Computed values

r2SCAN+D4 run on monoclinic Ag1 Cd2 I5 Xe2 (Cm) finished: formation energy = -0.48 eV per atom
BEEF-vdW run on Ni5Al3Si7 (C2) finished: formation energy = -0.41 eV per atom
r2SCAN+rVV10 run on orthorhombic Cs1 Ta1 Te3 (C222₁) finished: formation energy = -0.76 eV per atom
DFT-PBEsol run on tetragonal Si5 Sn1 (I4̄m2) finished: shear modulus (Hill average) = 50.99 GPa, Young's modulus (Hill average) = 126.6 GPa, elastic constant C11 = 158.1 GPa, elastic constant C12 = 31.57 GPa, elastic constant C13 = 55.73 GPa
DFT (r2SCAN) run on cubic Ho1 In3 (Pm3̄m) finished: volume = 24.1 Å³ per atom; vs measured: volume = 23.91 Å³/atom (diffraction)
DFT-PBE run on hexagonal Bi3 Sc2 Tl1 (P6̄m2) finished: density = 8.186 g/cm³, mean distance to the nearest neighbour = 3.052 Å, lattice constant a = 4.642 Å, lattice constant c = 10.02 Å, mean distance from the Tl site to its 8 nearest neighbours = 3.347 Å
DFT-PBE run on AgI2 (R-3m) finished: density = 4.56 g/cm³, energy above competing phases = 59 meV/atom, cohesive energy = 1.84 eV/atom
DFT (r2SCAN) run on rhombohedral Cd1 Li2 Se2 (R3m) finished: calculated least direct gap = 1.98 eV
r2SCAN+U run on cubic F6 Mn1 Ni1 (Pn3̄) finished: density = 3.88 g/cm³, energy above competing phases = 11 meV/atom
r2SCAN run on Al-doped 4H-SiC (10^19.5 cm⁻³) grown at 1600 °C with an anion share of 1 finished: log10 of the holes per cm³ = 18.75, log10 of the compensating charge per cm³ = 13.52, log10 of the solubility per cm³ = 20.07, supersaturation = -0.411 eV
r2SCAN+rVV10 run on tetragonal O1 Rb4 Sb2 Sr2 (I4/mmm) finished: density = 4.47 g/cm³, energy above competing phases = 82 meV/atom, cohesive energy = 2.89 eV/atom
HSE06@PBE run on rhombohedral cadmium(II) chloride (R3̄m), at 1.5 GPa finished: calculated band gap = 4.69 eV; vs measured: CdCl2 (R-3m) at ambient pressure: band gap = 6.4 eV (single crystal, near-normal-incidence reflectance)